Simulation summary

Crystal & Symmetry & Case & Functional & Work function φ [eV] & experiment \\
\hline
(201) HoPr$_2$Si$_2$ surface & No. 127 & - & DFT-r2SCAN & 3.38 & - \\
SrAl$_4$(001) surface & I4/mmm, No. 139 & Al-terminated, with 2 Al beneath & DFT-r2SCAN & 4.01 & SrAl4 (body-centred tetragonal, I4/mmm): work function 3.05 eV (film, (001) face, UPS secondary electron cutoff) \\